Crystal  Symmetry  Case  Functional  Remark  Highest phonon wavenumber at q = 0 (without LO–TO splitting) [cm⁻¹]  experiment
calcium magnesium arsenide Ca₂MgAs₂  Cmc2₁, #36  -  r2SCAN+rVV10  without LO-TO splitting  313  -
tantalum sulfide TaS₂  R3̄m, #166  biaxially strained by -0.8% in the (0001) plane  LDA  without LO-TO splitting  385  unstrained TaS2 (2H, P63/mmc): highest zone-centre phonon 400 cm⁻¹ (Raman spectroscopy)
intermetallic In₆GaBi₂  C2/m, #12  -  PBEsol  without LO-TO splitting  121  -
barium iridium oxide Ba₃IrO₆  C2/m, #12  -  r2SCAN  has imaginary modes; without LO-TO splitting  723  -
GeC  P6̄m2, #187  -  r2SCAN  without LO-TO splitting  896  -
barium lutetium oxide BaLu₂O₄  Pnma, #62  -  r2SCAN  without LO-TO splitting  581  -
intermetallic FeW₃  Fm3̄m, #225  -  LDA  without LO-TO splitting  209  -
PtScF6  P-1  -  r2SCAN  without LO-TO splitting  619  -
intermetallic NiAuIn  Imma, #74  +3% strain along the [010] axis, no transverse cell relaxation  MACE-MPA-0 (machine-learned potential)  without LO-TO splitting  197  -
YIn(BO₃)₂  R3̄, #148  -  r2SCAN  without LO-TO splitting  1237  -
europium lanthanum palladium antimonide EuLaPd₂Sb₂  P3̄m1, #164  -  HSE06  without LO-TO splitting  195  -
barium manganese tantalum oxide Ba₂MnTaO₆  I4/mmm, #139  -  r2SCAN+U  without LO-TO splitting  802  -
strontium magnesium tantalum oxide Sr₃MgTa₂O₉  P3̄m1, #164  -  r2SCAN  has imaginary modes; without LO-TO splitting  879  -
MgCdSn2SbAs3  Cm  -  PET-OMat-S (machine-learned potential)  without LO-TO splitting  279  -
Ti₃Sn₂S₅Se₅  P3m1, #156  at p = 2 GPa  rVV10  without LO-TO splitting  335  -
tetragonal Cu₂HgI₄  -  under uniaxial strain of -1.5% in the [001] direction  GFN1-xTB (tight binding)  without LO-TO splitting  181  -
tetragonal PbTiO₃  P4mm, #99  +2.25% shear, axes [001] and [100]  r2SCAN  without LO-TO splitting  741  unstrained PbTiO3 (tetragonal, P4mm): highest zone-centre phonon 794 cm⁻¹ (single crystal, A1(LO3) mode, Raman)
RaPbTeO6  P312  -  PBEsol  without LO-TO splitting  642  -
cesium silver selenide CsAgSe  P4/nmm, #129  -  SG4  without LO-TO splitting  136  -
cadmium zinc indium oxide CdZn₂In₂O₆  R3m, #160  biaxially strained by +1.5% in the (112̄0) plane  PBEsol  without LO-TO splitting  676  -
InAl₂PAs₂  I4̄m2, #119  at p = 3 GPa  PBEsol  without LO-TO splitting  415  -
Bi2Ir  Fm-3m  -  r2SCAN  without LO-TO splitting  118  -
K2ZnGeO4  I-4  on the lattice of K2CdGeO4  PBEsol  without LO-TO splitting  712  unstrained K2ZnGeO4 (Pca21): highest zone-centre phonon 801.5 cm⁻¹ (powder, Raman)
C₂₀H₈S₂  P2₁/c, #14  at p = 3 GPa  rVV10  without LO-TO splitting  3170  -